DFT results

r²SCAN+U gives CrAlSbO₆ [#102] a maximum magnetic moment on an individual atom of 1.76 μ_B, a saturation magnetic polarisation Js of 0.00 T and an energy advantage of parallel spin alignment over the best alternative arrangement of -2 meV per magnetic atom.

r²SCAN+rVV10 predicts that CuCoIn2Se5 [P21/c] (remark: the magnetic order is undecided) has a maximum magnetic moment on an individual atom of 1.00 μ_B, a saturation magnetic polarisation Js of 0.00 T, a magnitude of the spin polarization at the Fermi level of 0.00 % and an energy advantage of parallel spin alignment over the best alternative arrangement of -3 meV per magnetic atom.

DFT (r2SCAN) predicts that Mn3Co4Si [I4/mmm] has a maximum magnetic moment on an individual atom of 3.13 μ_B, a saturation magnetic polarisation Js of 1.70 T, a magnitude of the spin polarization at the Fermi level of 100 % and an energy advantage of parallel spin alignment over the best alternative arrangement of 107 meV per magnetic atom.

r²SCAN+U+rVV10 predicts that Cr3VO6 [R32] has a maximum magnetic moment on an individual atom of 2.40 μ_B, a saturation magnetic polarisation Js of 0.00 T and an energy advantage of parallel spin alignment over the best alternative arrangement of -38 meV per magnetic atom.

DFT (r2SCAN) predicts that RuBi₆O₁₂ [#2] has a maximum magnetic moment on an individual atom of 1.06 μ_B, a saturation magnetic polarisation Js of 0.00 T, a magnitude of the spin polarization at the Fermi level of 0.00 % and an energy advantage of parallel spin alignment over the best alternative arrangement of -5 meV per magnetic atom.

DFT (r2SCAN) predicts that Fe₂Lu [#194] has a maximum magnetic moment on an individual atom of 2.55 μ_B, a saturation magnetic polarisation Js of 0.94 T, a magnitude of the spin polarization at the Fermi level of 63 % and an energy advantage of parallel spin alignment over the best alternative arrangement of 28 meV per magnetic atom. As measured, Fe2Lu (C15, Fd-3m) has a saturation moment per atom of 0.99 μB. As measured, Fe2Lu (Fd-3m) has an ordered moment of 1.67 μB (for Fe, polarized neutron scattering).

r²SCAN+U predicts that V3O4 [P-1] has a maximum magnetic moment on an individual atom of 1.92 μ_B, a saturation magnetic polarisation Js of 0.00 T, a magnitude of the spin polarization at the Fermi level of 0.00 % and an energy advantage of parallel spin alignment over the best alternative arrangement of -92 meV per magnetic atom.

DFT (r2SCAN) predicts that L10 PtV has a maximum magnetic moment on an individual atom of 1.10 μ_B, a saturation magnetic polarisation Js of 0.00 T, a magnitude of the spin polarization at the Fermi level of 0.00 % and an energy advantage of parallel spin alignment over the best alternative arrangement of -43.4 meV per magnetic atom.

DFT (r2SCAN) predicts that Al₂LuGdO₆ [#31] (remark: the magnetic order is undecided) has a maximum magnetic moment on an individual atom of 6.85 μ_B, a saturation magnetic polarisation Js of 0.80 T and an energy advantage of parallel spin alignment over the best alternative arrangement of 0.0 meV per magnetic atom.

r²SCAN+U predicts that Y2Ni2O5 [P21/c] has a maximum magnetic moment on an individual atom of 1.67 μ_B, a saturation magnetic polarisation Js of 0.00 T and an energy advantage of parallel spin alignment over the best alternative arrangement of -66 meV per magnetic atom.

DFT (r2SCAN) gives VFe₂S₄ [#164] a maximum magnetic moment on an individual atom of 3.31 μ_B, a saturation magnetic polarisation Js of 0.00 T and a magnitude of the spin polarization at the Fermi level of 0.00 %.

DFT (r2SCAN) predicts that TiCoSi [P-62m] has a maximum magnetic moment on an individual atom of 0.92 μ_B, a saturation magnetic polarisation Js of 0.00 T, a magnitude of the spin polarization at the Fermi level of 0.00 % and an energy advantage of parallel spin alignment over the best alternative arrangement of -30 meV per magnetic atom.

DFT (r2SCAN) gives V₆AlS₁₂ [#44] a maximum magnetic moment on an individual atom of 1.45 μ_B, a saturation magnetic polarisation Js of 0.30 T and an energy advantage of parallel spin alignment over the best alternative arrangement of 11.7 meV per magnetic atom.

r²SCAN+U+rVV10 predicts that NbFeO₂F₄ [#15] has a maximum magnetic moment on an individual atom of 4.04 μ_B, a saturation magnetic polarisation Js of 0.00 T and an energy advantage of parallel spin alignment over the best alternative arrangement of -69 meV per magnetic atom.

DFT (r2SCAN) gives Al₆Fe₅Si₂ [#217] a maximum magnetic moment on an individual atom of 2.33 μ_B, a saturation magnetic polarisation Js of 0.00 T, a magnitude of the spin polarization at the Fermi level of 0.00 % and an energy advantage of parallel spin alignment over the best alternative arrangement of -15 meV per magnetic atom.

DFT (r2SCAN) gives MoBa₃O₅ [#140] a maximum magnetic moment on an individual atom of 0.82 μ_B, a saturation magnetic polarisation Js of 0.00 T and an energy advantage of parallel spin alignment over the best alternative arrangement of -3 meV per magnetic atom.